[r2SCAN, from the optical spectrum] rhombohedral BiNi6Sc12 (R-3, No. 148): ħω_p (Drude) = 1.48 eV
[r2SCAN+rVV10, from the optical spectrum] δ-MoN (P63mc): ħω_p (Drude) = 3.46 eV
[r2SCAN+rVV10, from the optical spectrum] rhombohedral TaLiO2 (R-3m, No. 166): ħω_p (Drude) = 4.84 eV
[r2SCAN, from the optical spectrum] hexagonal AlY3 (P6_3/mmc, No. 194): ħω_p (Drude) = 2.62 eV
[r2SCAN, from the optical spectrum] trigonal Al2Mg15N2 (P3m1, No. 156), wavelength: 800, thickness: 10: ħω_p (Drude) = 4.39 eV
[r2SCAN, from the optical spectrum] rhombohedral PdBa2 (R-3m, No. 166): ħω_p (Drude) = 2.37 eV
[r2SCAN, from the optical spectrum] orthorhombic IrTe2 (Pnma, No. 62): ħω_p (Drude) = 1.89 eV [measured: IrTe2 (P-3m1): plasma energy 4.84 eV (single crystal, in the basal plane, 300 K, reflectance)]